scheelite-type CaMoO4 (space group I41/a), +3% biaxial strain in the (110) plane; rSCAN; theoretical smallest direct gap 3.731 eV; vs expt.: unstrained CaMoO4 (I41/a): band gap = 3.87 eV (powder, optical band gap)
Zn9Ga4Te11 (space group Pm); an independent-particle absorption spectrum (r2SCAN+rVV10, shifted to HSE06's gap); theoretical height of the onset of absorption above the band gap 0.24 eV; birefringence at 589 nm 0.160; refractive index at 589 nm 3.33
PbCdSe₂ (space group Pmmn, orthorhombic); r2SCAN+rVV10; volume 29.3 Å³/atom
Cs₂HgS₂ (space group Pbam, orthorhombic); r2SCAN with spin–orbit coupling; valence spin splitting 0.00 meV; valence spin splitting coefficient α 0.00 eV Å; conduction spin splitting 0.00 meV; conduction spin splitting coefficient α 0.00 eV Å
NaGe₆As₆ (space group C2/m, monoclinic); r2SCAN; unscreened plasma energy of free electrons 2.50 eV; least unscreened plasma energy over polarisations 1.74 eV; lowest plasmon 16.33 eV; sunlight absorbed by an opaque piece 65 %; daylight through a 10 nm film 45 %; width of hyperbolic range 0.00 eV
TiBi4 (space group C2/c), (001) surface, 9.0 Å film; HSE06; theoretical band gap 0.00 eV
CuInTe2 (space group I-42d); r2SCAN; density 5.91 g/cm³; energy above competing phases -31 meV/atom; vs expt.: density = 6.1 g/cm³ (chalcopyrite)
BaLu₂O₄ (space group Fd-3m, cubic); r2SCAN; energy above hull 45 meV/atom; cohesive energy 6.68 eV/atom; density 7.81 g/cm³
Cs₂Rb₄Be₂O₅ (space group C2/m, monoclinic); r2SCAN; volume 20.3 Å³/atom
MgPdZn (space group Cmcm, orthorhombic); r2SCAN; field gradient Vzz (Mg) 0.98 ×10²¹ V/m²; field gradient's asymmetry (Mg) 0.41; quadrupole coupling size (Mg) 4.73 MHz; highest NQR line (Mg) 1.38 MHz; field gradient Vzz (Pd) -4.15 ×10²¹ V/m²; field gradient's asymmetry (Pd) 0.49
TaVMn₂ (space group Fm-3m, cubic), double counting: fixed, bands: r2scan, kelvin: 600; r2SCAN+DMFT at 600 K with a fixed double counting; magnetic ions' share of the states at the poorer edge of the gap by DMFT, taken as 0 if there is no gap or a wide band sets it 0.00 %
CaC4O4 (space group I41/amd), holes; r2SCAN with spin–orbit coupling; highest power factor over relaxation time (300 K) 20 ×10¹⁰ W/(m K² s); highest power factor over relaxation time (600 K) 20 ×10¹⁰ W/(m K² s); highest power factor over relaxation time (900 K) 17 ×10¹⁰ W/(m K² s)
BaSrNi4V4O16 (space group I-4c2); r2SCAN+U; electrons per atom (filled shells, O 2p) 5.0; band centre from the valence band top (filled shells, O 2p) -2.49 eV
brannerite-type MgV2O6 (space group C2/m); SCAN; volume 11.0 Å³/atom; vs expt.: volume = 11.28 Å³/atom (diffraction)
NbVO5 (space group Pnma), O vacancy, site 4a at 0 0 0, in the growth that favours it most; r2SCAN with HSE06 band edges (remark: further charges may be stable; The perfect crystal gains by a distortion that a defect or a carrier set off in another calculation, so it is probably unstable at 0 K, and these numbers are for the undistorted form); formation energy with Fermi level at valence band top (charge +2) -4.59 eV
ordered In₀.₈₇₅Al₀.₁₂₅P (space group F-43m, cubic); r2SCAN+rVV10; bulk modulus 73 GPa